metaarsenous acid (HAsO2) (Pca21, no. 29) by HSE06 -> calculated band gap 4.92 eV
PtGeTe (Pca21) by HSE06 -> calculated band gap 0.33 eV
Ba3Au4Se4F2 (Fmmm) by HSE06 -> calculated band gap 1.75 eV
wurtzite AlN (P63mc), -0.5% biaxial strain in the (10-10) plane by HSE06+D3(BJ) -> calculated band gap 5.58 eV; vs experiment: unstrained AlN (2H, P63mc): band gap = 6.05 eV (direct)
Mg2HgF6 (P-31m, no. 162) by r2SCAN -> calculated band gap 3.60 eV
TiSiC2 (P-4m2, no. 115), -0.8% biaxial strain in the (110) plane by r2SCAN -> calculated band gap 0.88 eV
sphalerite (zinc sulfide) by PBE0 -> calculated band gap 4.16 eV; vs experiment: band gap = 3.54 eV (zincblende, 300 K, direct)
tetragonal LaVO4 (I41/amd) by DD-r2SCANH with spin-orbit coupling -> calculated band gap 5.67 eV; vs experiment: LaVO4 (monoclinic monazite, P21/c): band gap = 3.5 eV (powder)